## trigonal Br6ClSeTa3 (P3m1)
r2SCAN + SOC results
VB spin splitting: 9 meV
linear-in-k valence-band spin-splitting parameter: 0.09 eV Å
CB spin splitting: 20 meV
SOC-induced spin-splitting parameter α (conduction band): 0.12 eV Å

## cubic CsLiMoO4
DFT (r2SCAN) results
bulk modulus B: 37 GPa

## monoclinic Cs3La2Se6Y (C2/m)
r2SCAN+rVV10 results
mean atomic volume: 34.5 Å³/atom

## orthorhombic Ba2H4Si (Imm2)
r2SCAN+rVV10 results
mean atomic volume: 18.9 Å³/atom

## triclinic La4O12Ti3 (P-1)
DFT (r2SCAN) results
mean atomic volume: 13.0 Å³/atom
measured: La4O12Ti3 (R-3): volume = 12.33 Å³/atom (diffraction)

## amorphous LaAlO3, Cl on O's site, mean over sites
hybrid DFT (HSE06) results
remark: this method missed its lab check; a learned potential made the glass; only 1 of 6 sites gave a value
ε_vert(0→-1) − E_VBM: 5.46 eV
vertical (Franck–Condon) 0 → -1 transition level below the CBM: -0.26 eV

## orthorhombic Ga2Se5Sn2 (Pna21)
r2SCAN+rVV10 shifted to the HSE06 gap results
index of refraction along a at a wavelength of 589 nm: 3.40
refractive index for 589 nm light polarised parallel to the b-axis: 3.69
refractive index at 589 nm for light polarized along c: 4.19

## CTe2 (Pbcn), at 0.5 GPa
rSCAN results
remark: doubtful
CBM effective mass: 0.60 m_0